r²SCAN+rVV10 gives Si₂N₂O(110) (Cmc2₁) grown on La₂O₂S(0001) (P3̄m1) a work of separation of 2.34 J/m², a shortest distance across of 1.64 Å and an interface dipole of 2.19 eV.
In experiments on Al2 Ca1 S4 (Fddd), the band gap is 4.63 eV (single crystal, 300 K, optical energy gap). evGW0@r²SCAN gives Al2 Ca1 S4 in I422 a calculated smallest direct gap of 5.561 eV.
hybrid DFT (HSE06) predicts that Mg2 Sb2 Zn1 in P3m1 has a calculated band gap of 0.25 eV.
DFT (r2SCAN) gives Ca1 Mn1 Sr1 Te3 in Cmcm a mean field temperature of 173 K and a Curie Weiss temperature of -220 K.
DFT (r2SCAN) gives Au12 Cu3 V1 in P4/mmm a net moment of 0.00 μB per atom.
r²SCAN+rVV10 predicts that C12H20O2 in P21 has an energy above hull of 131 meV/atom, a cohesive energy of 4.47 eV/atom and a density of 1.23 g/cm³.
r²SCAN+rVV10 gives C₆H₆N₂O₄S in P2₁ an elastic constant (C46) of 2.7 GPa.
DFT (r2SCAN) gives Al1 Ru1 U1 in P6̄2m a sizes of spin moments (with spin-orbit coupling, U) of 1.71 μB and a net spin moment (with spin-orbit coupling) of 1.94 μB per formula unit.
PET-MAD-S 1.6 (machine-learned potential) gives Ga3 Li1 Sc2 in P3m1 a bulk modulus of 68 GPa.
r²SCAN+rVV10 shifted to the HSE06 gap gives Cl6 F2 Ir1 in P2₁/c a refractive index at 589 nm (at 34° from c) of 1.99, a refractive index at 589 nm (along b) of 2.17 and a refractive index at 589 nm (at 53° from a) of 3.21.
DFT (r2SCAN) gives the 193Ir Mössbauer parameters of Ir4 Ti5 W1 in P4/mmm a mean isomer shift against Ir metal of 1.34 mm/s.
DFT (r2SCAN) gives Ag1 F6 Si1 in P1̄ a net moment of 0.12 μB per atom.